At the r2SCAN meta-GGA level, Na2Mg2FeH8 (sodium magnesium iron hydride) (#55) shows a vibrational Helmholtz free energy at 50 K of 136 meV/atom, a vibrational Helmholtz free energy at 100 K of 135 meV/atom, a vibrational Helmholtz free energy at 200 K of 129 meV/atom, a vibrational Helmholtz free energy at 298 K of 119 meV/atom, a vibrational Helmholtz free energy at 600 K of 61 meV/atom and a vibrational Helmholtz free energy at 1000 K of -61 meV/atom. At the r2SCAN+rVV10 level, PaHI6 (C2/m) shows a convex hull distance ΔE_hull of 17 meV/atom, an energy of cohesion of 3.00 eV per atom, a calculated density of 5.16 g/cc and a formation energy with SOC of -0.763 eV per atom. At the r2SCAN+D3(BJ) level, C10H8N2S2 (P21/c) (at 4 GPa) shows a V/N of 8.8 Å^3/atom. Experimentally, C10H8N2S2 (P21/c) at ambient pressure has a volume of 10.94 Å³/atom (153 K, diffraction). At the rev-vdW-DF2 level, the Fe-Ga compound FeGa3 (#136) shows a v_L of 5.30 km/s, a shear wave velocity of 3.12 km/s and a θ_D of 407 K. Measurements on it find a Debye temperature of 382 K (single crystal, calorimetric, T^3 term of heat capacity below 3 K). At the r2SCAN+rVV10 level, RhGeTe4 (C2/m) shows an electric field gradient (EFG) V_zz at rhodium nuclei of 2.74 ×10²¹ V/m², a Rh quadrupolar asymmetry parameter η_Q of 0.09, an electric field gradient (EFG) V_zz at germanium nuclei of -3.67 ×10²¹ V/m², a Ge quadrupolar asymmetry parameter η_Q of 0.68, an absolute value of the nuclear quadrupole coupling constant of germanium of 17.4 MHz and a highest pure quadrupole resonance frequency of germanium of 2.78 MHz. According to DFT (PBEsol), the Ni-Sn compound NiSn (#194) (-1.5% uniaxial strain along [0001]) has a DOS near E_F (about ±0.2 eV) of 0.502 states/eV per atom, a Fermi-surface average of v_F of 7.291 10⁵ m/s, an E(ε) − E(0) of 1.732 meV/atom and a uniaxial stress (tension positive) of -2.301 GPa. According to r2SCAN meta-GGA, Cd3MgSSe3 (#156) has an E_f of -0.95 eV per atom. At the r2SCAN meta-GGA level, Tm6Ni12Zn4C (thulium nickel zinc carbide) (#229) (no spin) shows an E_f of -0.50 eV per atom. At the OFR2 level, In3BN2As2 (#25) shows a V/N of 17.7 Å^3/atom. According to r2SCAN+rVV10, BaAsS3 (#14) has an electric field gradient (EFG) V_zz at barium nuclei of -4.72 ×10²¹ V/m², a Ba quadrupolar asymmetry parameter η_Q of 0.18, an absolute value of the nuclear quadrupole coupling constant of barium of 27.0 MHz, a highest pure quadrupole resonance frequency of barium of 13.5 MHz, an electric field gradient (EFG) V_zz at arsenic nuclei of 1.27 ×10²¹ V/m² and an As quadrupolar asymmetry parameter η_Q of 0.41. At the r2SCAN with HSE06 band edges level, a silicon atom occupying an arsenic lattice site in AgSnO(AsO4) (#15) (in equilibrium with the phases into which the crystal would decompose) (remark: further charges may be stable) shows a formation energy (charge 0, Fermi level at VBM) of 1.15 eV and a formation energy (charge -1, Fermi level at VBM) of 2.29 eV. According to rSCAN, B3AlPSb3 (R3m) (remark: doubtful: it includes the strain energy of another functional's geometry) has an E_f of 0.32 eV per atom. At the r2SCAN+rVV10 level, a small hole polaron in Ba2BiInSe5 (barium bismuth indium selenide) (#36) (remark: no self-trapped carrier was found) shows a self-trapping energy of 0.00 eV. According to r2SCAN+rVV10, monoclinic AlGa3N4(010) [wurtzite (11-20)] deposited on columbite MgNb2O6(100) has a work per unit area to separate the interface into two free surfaces of 1.62 J m⁻², a d_min (film–substrate) of 1.90 Å and an interface dipole Δ of 1.81 eV. According to HSE06 hybrid DFT, an aluminum atom occupying a hafnium lattice site next to a tantalum atom occupying a hafnium lattice site in HfZrO4 (hafnium zirconium oxide) (#7) (an ordered alloy) (remark: the host may rearrange around Al_Hf–Ta_Hf(+2); the host may rearrange around Al_Hf(+1)) has an association energy (energy cost of separating the pair) for Fermi level at the host's own trapped hole's level of 0.14 eV. At the r2SCAN meta-GGA level, the (001) surface of Ca39RuO40 (P4/m) shows a surface energy γ of 0.78 J m⁻².